DFT results

Formula; Symmetry; Case; Functional; Remark; Result; expt.
A15 V3Sb; -; -; PBEsol + SOC; -; electrical resistivity at 300 K 95.0 μΩ-cm; -
K2BaBr6; #2; -; HSE06; -; "computed direct band gap 3.07 eV; computed Eg (with SOC) 3.02 eV"; -
Cs2Pd3Te4; Fmmm; -; r2SCAN+rVV10; -; "effective mass of holes in the b direction 0.52 mₑ; hole effective mass along a 0.61 mₑ; hole mass parallel to the c-axis 4.0 mₑ"; -
KAgHfTe2Se; #11; Se_{Te} center, 2e site at (0.41, 0.25, 0.63), most favorable growth conditions for the defect; r2SCAN+rVV10 with HSE06 band edges; -; defect formation enthalpy with the Fermi energy at midgap 0.00 eV; -
Ca3WO6; #14; -; r²SCAN; -; compression modulus 132 GPa; -
SrPd2Sb; R-3m; -; r²SCAN; -; "light transmittance τv of a 10 nm layer 48 %; hyperbolic bandwidth 0.46 eV; ⟨ε2^inter⟩ (800–2500 nm) 12"; -
La2YTaO7; #63; -; r²SCAN; has imaginary modes; "ε_inf 4.40; index of refraction 2.10; optical anisotropy Δn 0.029; sub-bandgap reflectance 0.126; αe 20.4 Å³ per formula unit; highest polar LO phonon frequency 690 cm^-1"; -
TeSe2; #4; -; r2SCAN+rVV10; -; "shear modulus G 7.2 GPa; E 18.9 GPa; transverse contraction ratio 0.32; crystal density 5.07 g/cm^3; bulk modulus (K) 15.3 GPa; A^U 2.6"; -
SrSn(010) on top of Ni(111); -; -; r2SCAN+rVV10; -; "work of separation per unit area 1.77 J/m2; shortest nearest-neighbor distance across the interface 2.60 Å; Φ(SrSn) − Φ(Ni) -2.88 eV"; -
PdTlPb; #69; -; r²SCAN; -; E_f -0.19 eV atom⁻¹; -
rock-salt LiH; -; -; r2SCAN+rVV10; -; "crystal density 0.83 g/cm^3; energy above the convex hull of competing phases -128 meV/atom; cohesive energy (E_coh) 2.46 eV atom⁻¹"; density 0.78 g/cm³ (cubic, 298 K), cohesive energy 467.56 kJ/mol (standard enthalpy of atomisation at 298 K)
Na2SO3; #147; -; r2SCAN0; -; computed direct band gap 7.85 eV; -
La6WO12; #148; (0001) face, outermost layer 3 O, subsurface 3 O and 3 La, from the bulk band edges; r²SCAN; -; valence band maximum below the vacuum level 5.76 eV; -
Cs2Sn(IO3)6; #148; -; r²SCAN; -; "5p orbital population per I atom (occupied states) 2.2; DOS-weighted average of E − E_VBM over occupied I 5p states -4.79 eV; 2p orbital population per O atom (occupied states) 5.0; DOS-weighted average of E − E_VBM over occupied O 2p states -2.06 eV"; -
Ti4Al2CN; #164; -; r²SCAN; metallic, and in good metals electrons carry most of the heat; "B/G 1.27; longitudinal speed of sound 8.72 km s⁻¹; transverse sound velocity 5.41 km s⁻¹; average sound velocity 5.96 km s⁻¹; Debye temperature θD 746 K; amorphous limit of the lattice thermal conductivity 1.9 W m⁻¹ K⁻¹"; "Ti2AlC0.5N0.5 (alloy, 211 MAX phase, P63/mmc): longitudinal speed of sound 8670 m/s, transverse speed of sound 5.407 km/s; Ti2AlC0.5N0.5 (alloy, P63/mmc): Debye temperature 724 K (calorimetric, low-temperature specific heat)"
γ′-Ni3Al; Pm-3m; -; r²SCAN; -; magnetization M 0.22 μ_B/atom; saturation moment per atom 0.0575 μB (L12)